We ran DFT-r2SCAN on Mn5V4Zr (P4/mmm) and found that its ⟨ε_2^inter⟩ (800–2500 nm) is 30.
We ran PET-OMat-S (machine-learned potential) on Ga2MoTa2V (P-4m2) (remark: doubtful: the cell is unstable against strain in DFT) and found that its C11 is 210.5 GPa, its C12 is 224.6 GPa, its C13 is 107.0 GPa, its C33 is 332.0 GPa and its C44 is 72.57 GPa.
We ran DFT-r2SCAN on FeMg2Rh3 (P4/mmm) and found that its N(E_F) is 0.29 per eV per atom.
When MgSc2 (C2/m) is calculated with DFT-r2SCAN, the Sc 3d electron count per atom (filled states) is 1.9 and the scandium 3d band centre (filled states only, Fermi level at zero) is -0.83 eV.
We ran DFT-r2SCAN on FeHf2KO6 (Amm2) (remark: not the ground state; doubtful) and found that its effective mass of electrons is 5.09 mₑ.
We ran a learned potential, on a structure that the potential relaxed and DFT didn't on Li6B4H (P-31m) and found that its volume of the MLFF-optimized structure without DFT optimization is 10.83 Å3/atom, its ΔE_f with both energy and relaxation from an ML potential instead of DFT is -0.133 eV per atom and its ΔE_MLIP vs. competing phases (MLIP-relaxed, not DFT-relaxed) is 114 meV per atom.
We ran r2SCAN+rVV10 with HSE06 band edges on Se on Cd's site in Cd3Se2S (Cc) (site 4a at 0.0 0.24 0.51) (remark: further charges may be stable) and found that its transition level ε(+2/+1) measured from the VBM is 0.17 eV, its transition level ε(+2/+1) measured down from the CBM is 1.52 eV, its transition level ε(+1/0) measured from the VBM is 0.59 eV and its donor ionization energy (+1/0) is 1.10 eV.
When C11H12AgBrN2 (P-1) is calculated with r2SCAN+rVV10, the formation energy is 0.0 eV per atom.
We ran DFT-r2SCAN on Hf5Si3 (P63/mcm) and found that its bulk modulus is 147 GPa.
When Ag3Ti5 (P-4m2) is calculated with vdW-DF, the calculated electronic band gap is 0.0 eV.
We ran DFT-HSE06 on Ca4Fe3H22Mg4 (P-43m) and found that its ε_∞ is 4.09, its refractive index (RI) is 2.02, its double refraction is 0.000, its below-bandgap Fresnel reflectance is 0.114 and its electronic polarizability α_e is 35.4 Å³ per formula unit.
We ran DFT-r2SCAN on CaNbPd6 (P4/mmm) and found that its energy width ΔE of the hyperbolic window is 0.00 eV and its ⟨ε_2^inter⟩ (800–2500 nm) is 22.
We ran DFT-r2SCAN on Rh2SnY6 (Immm) and found that its Y-4d N(E_F) per eV per Y atom is 0.72, its Rh-4d N(E_F) per eV per Rh atom is 0.21, its Sn-5s N(E_F) per eV per Sn atom is 0.021 and its Sn-5p N(E_F) per eV per Sn atom is 0.13.
When a trigonal CaI2(0001)/rhombohedral Ca2AsI(0001) stack is calculated with r2SCAN+rVV10 with HSE06 band edges, the band offset VBM(CaI2) − VBM(Ca2AsI) is -1.69 eV and the band offset CBM(CaI2) − CBM(Ca2AsI) is 0.480 eV.
When FPSi (P3m1) is calculated with r2SCAN+SOC, the valence-band spin-splitting energy is 8 meV and the SOC-induced conduction-band spin splitting is 0.00 meV.
When VZn2 (I4/mmm) is calculated with DFT-r2SCAN, the calculated electronic band gap is 0.0 eV.
We ran r2SCAN+rVV10 on Ag2Cs2HfS4 (C222) and found that its hole effective mass along the a axis is 0.62 mₑ and its m_h* (∥ c) is 0.70 mₑ.
When an Ag2BGaSe4(101) slab (I-4) (Se-terminated, with Ga beneath, from the bulk band edges) is calculated with DFT-HSE06, the surface EA is 4.0 eV.
When IO6Si3 (R-3m) is calculated with G0W0 with the Bethe-Salpeter equation (from r2SCAN), the calculated G0W0+BSE optical gap is 2.13 eV, the energy of the lowest-lying direct excitonic state at the G₀W₀+BSE level is 2.13 eV and the binding energy E_b of the lowest singlet exciton (G₀W₀ bands) is 2.87 eV.
We ran DFT-r2SCAN on BaN2Ta (Cmce) and found that its calculated electronic band gap is 0.1 eV.
When C22H16Cd2N6O8 (P-1) is calculated with DFT-HSE06, the calculated electronic band gap is 2.8 eV.
We ran DFT-r2SCAN on the neutral V_Pd defect in MoSi2-type PdTi2 (I4/mmm) (Pd-rich conditions) and found that its formation energy of the unrelaxed defect is 2.50 eV and its ΔM_tot is 0.0 μ_B.
We ran DFT-r2SCAN on the 197Au Mössbauer resonance in AuGaMg2 (Fm-3m) and found that its Au Mössbauer ΔE_Q is 0.00 mm/s.
Experimentally, Bi2Ge3O9 (P63/m) has a volume of 14.86 Å³/atom (diffraction). We ran rev-vdW-DF2 on Bi2Ge3O9 (P63/m) and found that its V/N is 15 Å3/atom.
When the Fe_Y defect in BiO3Y (Pnma) (Δμ at the growth limit of lowest defect ΔH_f) is calculated with r2SCAN with HSE06 band edges (remark: further charges may be stable), the formation energy at the VBM for charge state +1 is 0.65 eV, the formation energy at the VBM for charge state 0 is 1.21 eV and the formation energy at the VBM for charge state -1 is 3.33 eV.
When a BiCu(001) slab (Pmma) is calculated with RPA, on RPBE's structures, the OH adsorption energy E_ads calculated within the random-phase approximation (RPA) is 1.17 eV.
When C8H12N2O2 (P21/c) is calculated with r2SCAN+rVV10, the bulk modulus is 14 GPa.
In the lab, Cu(SCN)2 (P-1) shows a volume of 17.25 Å³/atom (300 K, diffraction). When cupric thiocyanate (P-1) is calculated with r2SCAN+rVV10, the V/N is 17 Å3/atom.
When CsF6GaPb (P312) is calculated with r2SCAN shifted to the HSE06 gap, the refractive index at 589 nm (E ⊥ c) is 1.52 and the c-axis refractive index at 589 nm is 1.50.
We ran AM05 on TaNbBiO7F (Amm2) and found that its density of states within about 0.4 eV of the Fermi energy is 0.148 states/eV per atom.
We ran DFT-r2SCAN on Ca2Pd7P4 (Pmn21) and found that its resistivity × MFP, worst axis is 35.5 ×10⁻¹⁶ Ω m².
When CoMnNi4 (Pmm2) (external pressure of 5 GPa) is calculated with vdW-DF2, the net spin moment is 1.1 Bohr magnetons per atom.